Crystal; Space group; System; Theory; Remark; Result
GdOCl; P4/nmm, #129; -; r²SCAN and HSE06; -; "ν of the strongest IR band 343 cm-1; intensity of the strongest IR band 1134 km/mol; total infrared intensity 1732 km/mol; frequency of the highest polar LO mode 566 cm-1"
ordered TiTa₀.₈Nb₀.₂; C2/m, #12; -; r²SCAN; -; total magnetic moment per atom 0.00 μB per atom
NaCrSeS; R3m, #160; -; r²SCAN; -; "magnetic moment at the Cr site 2.87 μB; magnetic moment at the Se site -0.10 μB; magnetic moment at the S site -0.06 μB"
Ge(100) [Fd-3m] covered by TiCoSb(110) [F-43m], lattice match 2; -; -; r²SCAN+rVV10; -; "minimum distance across the interface d_min 2.25 angstrom; dipole potential step across the interface -0.787 eV"
CuAu₈Zn₂; C2/m, #12; -; r²SCAN; -; "volume-normalized absorption cross section of a small nanosphere in water (400–700 nm) 29 μm²/μm³; volume-normalized absorption cross section of a small nanosphere in water (700–1350 nm) 1.3 μm²/μm³"
Cu₉Ga₂Ge; P4/mmm, #123; -; r²SCAN; -; "volume-normalized absorption cross section of a small nanosphere in water (400–700 nm) 25 μm²/μm³; volume-normalized absorption cross section of a small nanosphere in water (700–1350 nm) 2.2 μm²/μm³"
TlF; Pbcm, #57; free holes; HSE06 + spin-orbit coupling; -; "thermopower at 600 K for a doping level of 1e+18 cm⁻³ 813 μV/K; thermopower at 600 K for a doping level of 1e+19 cm⁻³ 615 μV/K; thermopower at 600 K for a doping level of 1e+20 cm⁻³ 417 μV/K; thermopower at 600 K for a doping level of 1e+21 cm⁻³ 228 μV/K"
ZrMn₂BC; Cmcm, #63; -; r²SCAN; metallic, and in good metals electrons carry most of the heat; "Pugh's ductility index (B/G) 1.56; longitudinal speed of sound 7.27 km/s; transverse speed of sound 4.28 km/s; average sound velocity 4.74 km/s; θ_Debye 632 K; minimum phonon thermal conductivity 1.8 W/(m K)"
Nb3Al2C; P4132; -; r²SCAN; -; E_form -0.56 eV/atom
Ca₂MgPt₇P₃; I-4m2, #119; -; r²SCAN; -; "energy width ΔE of the hyperbolic window 0.00 eV; average interband ε₂ between 800 and 2500 nm 37"
BaY₂SiO₃N₂; I4cm, #108; -; an estimate of Ce³⁺'s light (PBEsol ΔSCF and a learned potential's force constants, scaled to measurement); -; estimated Ce³⁺ 5d–4f photoluminescence (PL) energy 2.13 eV
MgV2S4; Fd-3m; spins up-up-down-down; r²SCAN; -; "largest single-site spin moment (m_max) 1.813 μB; energy relative to the ferromagnetically initialized solution -8.682 meV per V atom"
RhAl5; I4/mcm; neutral Al vacancy (2-fold site), 48-atom cell, Al-rich; r²SCAN; -; formation energy 1.76 eV
BaCu2S2; P21/c; (110) surface; r²SCAN; -; surface energy σ 0.47 J m-2
Cs₂PbCl₆(110) [Fm-3m]/InP(110) [F-43m] heterojunction; -; -; r²SCAN+rVV10 with HSE06 band edges; -; "valence band offset Ev(Cs₂PbCl₆) − Ev(InP) -2.18 eV; conduction band offset Ec(Cs₂PbCl₆) − Ec(InP) -1.14 eV"
BSb; F-43m, #216; -; HSE; -; E_form 0.31 eV/atom